C40 TiSi2 (P6222)
functional: HSE
volume: 13.9 A^3/atom
experiment: TiSi2 (Fddd): volume 14.14 Å³/atom (diffraction)

Cs₂PtS₂ (Immm)
functional: r²SCAN
remark: without LO-TO splitting
top zone-centre optical mode: 343 1/cm

RuTa₂O₆(100) (P4₂/mnm)
functional: r²SCAN
specific surface energy: 1.64 J m-2

Pd₃InSn₂ (P6̄m2)
functional: AM05
mean density of states in a window of roughly ±0.2 eV centred on E_F: 0.495 states/eV per atom

NaHoO₂ (R3̄m)
functional: r2SCAN0
total magnetic moment per atom: 1.00 μB/atom

Li₃Nb₄O₁₂ (P1)
functional: HSE
electronic part of the relative permittivity (ε_el): 4.76
n: 2.18
refractive index anisotropy (Δn): 0.110
sub-bandgap reflectance: 0.138
α_e: 28.6 Å³ per formula unit

Er(0001) on AgInSe₂(101)
functional: r2SCAN+rVV10
remark: this method failed a lab check: work of separation
ideal work of separation (W_sep): 3.09 J m-2

Cu₂InBS₄ (I4̄)
functional: PBEsol, with HSE06's band energies
weighted electron mobility μ(m*_DOS/m_e)^(3/2): 55 cm²/(V s)
electron mobility along [001] (tetragonal) or [0001] (trigonal or hexagonal): 410 cm²/(V s)

Ti₃PtC₂ (P6₃/mmc)
functional: r²SCAN
D(E_F) with spin-orbit interaction: 0.55 per eV per atom
binding energy per atom relative to free atoms (SOC included): 6.67 eV atom⁻¹

Sc₅HfAs₆ (C2/m)
functional: r²SCAN
C46: 19.3 GPa

Mn₂Ga₂Sn (C2/m)
functional: r²SCAN
remark: metallic, and in good metals electrons carry most of the heat
Pugh's ratio B/G: 2.01
longitudinal speed of sound: 3.93 km s⁻¹
shear wave velocity: 2.15 km s⁻¹
mean sound velocity v_m: 2.39 km s⁻¹
Debye temperature: 273 K
κ_min: 0.67 W/(m K)

Heusler ZrRu₂Sn
functional: r²SCAN
volume: 16.7 A^3/atom

CaMg₂AsP (P3̄m1), (2,2) superlattice
functional: HSE
calculated band gap: 2.00 eV

Ag₃UI₂Cl₆ (C2/m)
functional: r2SCAN+U
effective electron mass in the b direction: 7.3 m_e
effective mass of electrons at an angle of 25° to the normal of the ab plane: 36 m_e

Nb₆MoRh (I4/mmm)
functional: r²SCAN
interband contribution to ε_2 at 0.5 eV: 91
interband contribution to ε_2 at 0.75 eV: 69
interband contribution to ε_2 at 1 eV: 61
interband contribution to ε_2 at 1.25 eV: 45
interband contribution to ε_2 at 1.5 eV: 39
interband contribution to ε_2 at 2 eV: 28

BaCoRuO5 (P-1)
functional: r2SCAN+U shifted to the HSE06 gap
n_∞: 2.64
electronic part of the relative permittivity (ε_el): 6.99
n at 589 nm: 3.12
zero-frequency electronic birefringence Δn(0): 0.188
Δn at 589 nm: 0.468
direct absorption onset at α = 1 μm⁻¹: 2.18 eV

BaMgZnGa2 (C2)
functional: MS-PBEl
mean density of states in a window of roughly ±0.4 eV centred on E_F: 0.449 states/eV per atom

hexagonal CrSi₂, (0001) in-plane biaxial strain of +1.5%
functional: LC-ωPBE
calculated band gap: 5.85 eV
experiment: unstrained CrSi2 (P6222): band gap 0.34 eV (300 K, bulk sample)

La4RuIr (Cmmm)
functional: mBEEF
mean density of states in a window of roughly ±0.2 eV centred on E_F: 0.640 states/eV per atom

Rb₃K₂AuP₂ (R3̄m)
functional: r2SCAN + spin-orbit coupling
VB spin splitting: 0.00 meV
k-linear spin-splitting coefficient of the valence band: 0.00 eV Å
conduction-band spin splitting Δ_c: 0.00 meV
spin-splitting coefficient α_CB: 0.00 eV Å

HfTi₂N(110) (Cmmm), terminated by Hf over Ti
functional: r²SCAN
work function: 3.30 eV

WSeS (P6̄m2), neutral v_S, sulfur-rich environment
functional: r2SCAN+rVV10
defect formation enthalpy ΔH_f: 3.57 eV

SrMgCr(PO₄)₂ (P1̄)
functional: r2SCAN+U
total magnetic moment per atom: 0.00 μB/atom

Pd3Pt (P-6m2)
functional: r²SCAN
Curie point: 392 K
T_MFA: 474 K
Curie–Weiss temperature: 469 K
width of the magnon spectrum: 852 meV

crystalline Os3Pt on amorphous HfSiO4 with 2 O/nm² between them
functional: r²SCAN
remark: a learned potential made the glass; this method failed its lab check
effective work function (EWF): 5.478 eV

WMo₅Al₂ (P4̄m2)
functional: EAM (force field)
Hill shear modulus: 104.6 GPa
Young's modulus (Voigt–Reuss–Hill average): 272.1 GPa
elastic modulus C11: 400.9 GPa
elastic modulus C12: 135.1 GPa
elastic modulus C13: 140.1 GPa
elastic modulus C33: 419.8 GPa

LiCoO₂ (Pnma)
functional: r²SCAN
bulk modulus: 193 GPa
experiment: LiCoO2 (layered rhombohedral (O3), R-3m): bulk modulus 141 GPa (powder, 300 K, high-pressure synchrotron XRD)

Ba₂Mn₂O₅ (Imma)
functional: r2SCAN+U
remark: may be too low, without LO-TO splitting
maximum phonon wavenumber: 602 1/cm

Chevrel-phase Mo₃Se₄, T = 300 K
functional: r²SCAN
median free path of the heat carriers: 56 nm
median group velocity of heat-carrying phonons: 2.3 km s⁻¹
median relaxation time τ of the heat carriers: 24 ps

WPtAl (I4̄m2), Ge_Al (next to 6 Pt and 6 W), 1/8 substitution
functional: SevenNet-0 (machine-learned potential)
substitution energy E_sub: 1.12 eV

α-YSF, Sᵢ
functional: r2SCAN with HSE06 band edges
remark: further charges may be stable
trap level E_t − E_v (+/0): 0.82 eV
trap depth E_c − E_t (+/0): 1.46 eV

FrNa2TaO4 (I-42m)
functional: GGA-PBEsol
Hill shear modulus: 17.76 GPa
Young's modulus (Voigt–Reuss–Hill average): 46.47 GPa
elastic modulus C11: 78.69 GPa
elastic modulus C12: 32.58 GPa
elastic modulus C13: 24.57 GPa